Calculated properties

rVV10 gives monoclinic neodymium orthophosphate a second-order elastic constant C33 of 198 GPa, a second-order elastic constant C44 of 54.4 GPa and a second-order elastic constant C66 of 50.1 GPa.
r²SCAN+U gives orthorhombic MnIn2SbO8 [Cmmm, No. 65] a magnetic moment of 0.17 μ_B/atom.
DFT (r2SCAN) predicts that B1 lutetium monosulfide has a compression modulus of 111 GPa.
DFT (r2SCAN) gives tetragonal SCOC [I4/mmm, No. 139] an antiferromagnetic-to-paramagnetic transition temperature of 197 K, a mean-field critical temperature of 403 K, a paramagnetic Curie–Weiss temperature of -268 K, a magnon bandwidth of 467 meV and a maximum magnon propagation speed of 150 km/s. Experimentally, it has a Néel temperature of 256 K (by neutron scattering) and a highest magnon energy of 310 meV.
DFT (r2SCAN) gives hexagonal intermetallic CaAu6Zn6 [P6/mmm, No. 191] an interband part of Im ε(ω) at a photon energy of 0.5 eV of 139, an interband part of Im ε(ω) at a photon energy of 0.75 eV of 72, an interband part of Im ε(ω) at a photon energy of 1 eV of 58, an interband part of Im ε(ω) at a photon energy of 1.25 eV of 51, an interband part of Im ε(ω) at a photon energy of 1.5 eV of 31 and an interband part of Im ε(ω) at a photon energy of 2 eV of 16.
DFT (r2SCAN) gives tetragonal intermetallic ScHfCu4 [P4/mmm, No. 123] a site-resolved magnetic moment (Hf) of 0.12 μB.
DFT (r2SCAN) gives tetragonal gold zinc antimonide Au3ZnSb2 [I4/mmm, No. 139] a principal EFG component V_zz at the Zn site of -3.50 ×10²¹ V/m², a (V_xx − V_yy)/V_zz at the Zn site of 0.00, an abs(C_Q) for Zn of 10.3 MHz, a max. NQR freq. (Zn) of 3.09 MHz, a principal EFG component V_zz at the Sb site of -4.10 ×10²¹ V/m² and a (V_xx − V_yy)/V_zz at the Sb site of 0.00.
r²SCAN+U predicts that MnNbO3 [P-1] has a Mn phonon band center of 186 1/cm, a Nb phonon band center of 247 1/cm and an O phonon band center of 422 1/cm.
DFT (r2SCAN) gives orthorhombic intermetallic Ti8CrGa2 [Immm, No. 71] a D(E_F) of 0.73 per eV per atom.
r²SCAN+rVV10 predicts that hexagonal Ru(10-10) on a cubic CoAl(110) substrate has a work of separation of 4.60 J m-2, a minimum atom–atom distance between film and substrate of 2.34 Å and a contact potential difference (CPD) of -0.14 eV.
r²SCAN+rVV10 predicts that trigonal potassium sodium tantalum chloride KNaTaCl6 [P-31c, No. 163] has a ΔE_hull of 68 meV per atom, an atomization energy per atom of 3.89 eV atom⁻¹, a ρ_calc of 2.96 g/cm³ and a SOC-corrected formation energy of -1.860 eV atom⁻¹.
DFT (r2SCAN) predicts that monoclinic intermetallic Ba2Cd3In [Cm, No. 8] has an interband part of Im ε(ω) at a photon energy of 0.5 eV of 63, an interband part of Im ε(ω) at a photon energy of 0.75 eV of 49, an interband part of Im ε(ω) at a photon energy of 1 eV of 27, an interband part of Im ε(ω) at a photon energy of 1.25 eV of 22, an interband part of Im ε(ω) at a photon energy of 1.5 eV of 24 and an interband part of Im ε(ω) at a photon energy of 2 eV of 16.
hybrid DFT (HSE06) gives tetragonal potassium barium neptunium oxide KBaNpO4 [I4mm, No. 107] a calculated smallest valence-to-conduction band separation at the same k-point of 3.22 eV.
DFT (r2SCAN) predicts that cubic niobium iron arsenide NbFeAs [F-43m, No. 216] has a Nb 4d PDOS per atom integrated over occupied states of 4.3, an occupied Nb 4d band centre relative to the VBM of -2.46 eV, a Fe 3d PDOS per atom integrated over occupied states of 7.1, an occupied Fe 3d band centre relative to the VBM of -1.48 eV, an As 4s PDOS per atom integrated over occupied states of 1.5 and an occupied As 4s band centre relative to the VBM of -11.94 eV.
DFT (r2SCAN) gives SmBi2O4I [P4/mmm] a high-frequency dielectric constant of 6.01, a lattice contribution to the static dielectric constant of 21.7, an index of refraction (n) of 2.45, a linear birefringence of 0.208, a R (below E_g) of 0.177 and an electronic polarizability of 22.7 Å³ per formula unit.
r²SCAN+rVV10 predicts that orthorhombic intermetallic Sc3HfZr2Ru6 [Immm, No. 71] has an electronic density of states near the Fermi level (within about 0.4 eV) of 0.467 states/eV per atom and an excess enthalpy over a mechanical mixture of Fm-3m ScZrRu2 and Fm-3m ScHfRu2 of -0.012 meV per atom.
r²SCAN+D3(BJ) gives orthorhombic Cs2LiAgBr2Cl2 [Pmm2, No. 25] a V/N of 31.7 A^3/atom.
r²SCAN with HSE06 band edges gives Nd on Ca's site in CaZn(CO3)2 [R-3] (in the growth that favours it most) a defect formation energy at mid-gap of 0.83 eV.
rMS-RPBEl gives neutral H_i in tetragonal intermetallic BaSrGa2Al2 [P4mm, No. 99] (24-atom supercell, elemental reference states) (remark: doubtful: it includes the strain energy of another functional's geometry) a defect formation energy of -0.30 eV.
DFT (r2SCAN) predicts that monoclinic barium copper iridium oxide Ba2CuIr3O12 [C2/m, No. 12] has a NN Ir–O separation of 1.78 Å, a NN Cu–O separation of 1.85 Å and a NN Ba–O separation of 2.56 Å.
DFT (r2SCAN) gives orthorhombic hafnium chromium silicide Hf2Cr4Si5 [Ibam, No. 72] a highest spin moment in any atom-centred sphere of 1.62 μB and a min E(other magnetic orders) − min E(altermagnetic orders) of -20 meV per magnetic atom.
hybrid DFT (HSE06) predicts that N_S in hexagonal zirconium(IV) sulfide [P63mc, No. 186] (Wyck. 2a, frac. coords. 0 0 0.12) has a (+/-) level relative to the valence band maximum of 0.14 eV and a (+/-) level's depth below the conduction band minimum of 1.64 eV.
r²SCAN+rVV10 gives tetragonal cesium sodium magnesium antimonide CsNaMg2Sb2 [P4mm, No. 99] an electron effective mass for density of states calculations of 0.20 m_0, an effective conduction band density of states (300 K) of 2.2e+18 cm^-3, a spacing of the two lowest CBs of 0.58 eV, a hole effective mass of 0.58 m_0, a hole density-of-states effective mass of 2.7 m_0 and a N_v at 300 K of 1.1e+20 cm^-3.
r²SCAN+rVV10 gives rhombohedral GeSbTe3 [R-3, No. 148] (for T = 300 K) a median speed of heat-carrying phonons along the lowest-κ direction of 0.98 km/s and a median lifetime of heat-carrying phonons along the direction of lowest thermal conductivity of 42 ps.
DFT (r2SCAN) predicts that neutral Al_B in tetragonal ruthenium aluminum boride Ru4Al3B2 [P4/mmm, No. 123] (simulation box of 36 atoms) has a mean outward displacement of first-shell atoms from the defect site of 0.110 Å and a largest displacement magnitude among host-lattice atoms of 0.126 Å.
HISS+SOC predicts that rhombohedral RbCa2O6At [R-3, No. 148] (remark: without LO-TO splitting) has a highest optical phonon frequency at Γ of 726 1/cm.
r²SCAN+rVV10 predicts that tetragonal HfSiS(001) on a tetragonal ZnGeP2(100) substrate (remark: this method failed a lab check: work of separation) has a work of separation of 0.209 J m-2.
hybrid DFT (HSE06) predicts that orthorhombic lanthanum thorium sulfide La2ThS5 [Pnma, No. 62] has a calculated E_g of 2.26 eV.
HSE06+D3 gives hexagonal indium(II) sulfide [P63/mmc, No. 194] a calculated smallest valence-to-conduction band separation at the same k-point of 1.70 eV, a ρ_calc of 4.80 g/cm³ and an E_compound − E_competing phases of 29 meV per atom. In experiments on InS (Pnnm), the smallest direct gap is 2.45 eV (single crystal, 290 K, electroreflectance). In experiments on InS (orthorhombic, Pnnm), the density is 5.2 g/cm³ (298 K).
r²SCAN+rVV10 predicts that tetragonal Li2Ba4MgIrO6F6 [I4/mmm, No. 139] has a largest atom-resolved magnetic moment of 1.10 μB, a μ_0M_s of 0.00 T and an energetic preference for ferromagnetism over the lowest-lying alternative ordering of -49 meV per magnetic atom.
PET-OMAD-S (machine-learned potential) predicts that Na2CaSnCl6 [R3] has a compression modulus of 25 GPa.
DFT (r2SCAN) gives 4M-yttrium selenide fluoride a compression modulus of 74 GPa.